[r²SCAN+U] BiMg2MnO6 (R3): average partial charge on bismuth by Bader partitioning = 2.15 e, average partial charge on magnesium by Bader partitioning = 1.75 e, average partial charge on manganese by Bader partitioning = 2.01 e, average partial charge on oxygen by Bader partitioning = -1.28 e
[DFT-r2SCAN] RbCO2F (P21/c): shear modulus of elasticity = 6 GPa, E = 17 GPa
[r²SCAN with HSE06 band edges] Pd3P/c-BN(110) contact (remark: this method failed its lab check): ΦBn = 3.04 eV, ΦBp = 2.74 eV
[DFT-r2SCAN] La2EuPt3Pb3 (Amm2): Pb 6p PDOS at EF (states/eV/Pb atom) = 0.31
[DFT-HSE06] amorphous aluminum-oxygen (40 at.% Al and 60 at.% O), Pt at an interstitial site, averaged over sites (remark: this method failed its lab check; a learned potential made the glass): defect U_eff, charge state +2 = 2.04 eV, defect U_eff, charge state +1 = -0.06 eV, defect U_eff, charge state 0 = 2.59 eV
[r²SCAN+rVV10] C8H7N5O2 (P-1): Bader volume averaged over C sites = 9.6 Å^3, Bader volume averaged over H sites = 6.1 Å^3, Bader volume averaged over O sites = 16.6 Å^3, Bader volume averaged over N sites = 11.6 Å^3
[PET-OMat-S (machine-learned potential)] GdSH (P63/mmc, #194) (remark: without LO-TO splitting): top zone-centre optical mode = 1099 1/cm
[DFT-r2SCAN] Ni2In-type MnPtGa: net magnetic moment μ = 1.36 μB/atom; vs experimental value: saturation moment per atom 0.8767 μB (Ni2In type, powder, 4 K, VSM magnetometry)